orthorhombic CoGeU [Pnma] was studied in DFT (r2SCAN) (remark: the magnetic order is undecided), where its largest site-resolved magnetic moment equals 2.02 μ_B, its μ_0M equals 0.25 T and its absolute DOS spin polarization at E_F equals 44 %. In experiments on it, the saturation moment per atom is 0.017 μB (approximate value).

Within DFT (r2SCAN), L12-ordered CrPt3 (remark: the magnetic order is undecided) is found to have a largest site-resolved magnetic moment of 3.14 μ_B, a μ_0M of 0.00 T, an absolute DOS spin polarization at E_F of 0.00 % and a min(E_non-FM) − E_FM of -3 meV per magnetic atom. In the lab, it shows an ordered moment of 2.22 μB (for Cr, 300 K, ordered alloy) and a saturation moment per atom of 0.63 μB (spontaneous magnetization).

Sc2Fe3Al [P63/mmc] was studied in DFT (r2SCAN), where its largest site-resolved magnetic moment equals 2.42 μ_B, its μ_0M equals 0.00 T, its absolute DOS spin polarization at E_F equals 0.00 % and its min(E_non-FM) − E_FM equals -22 meV per magnetic atom.

Within DFT (r2SCAN), orthorhombic Al5Ce2Pt3 [Cmc21] is found to have a largest site-resolved magnetic moment of 0.82 μ_B, a μ_0M of 0.00 T, an absolute DOS spin polarization at E_F of 0.00 % and a min(E_non-FM) − E_FM of -25 meV per magnetic atom.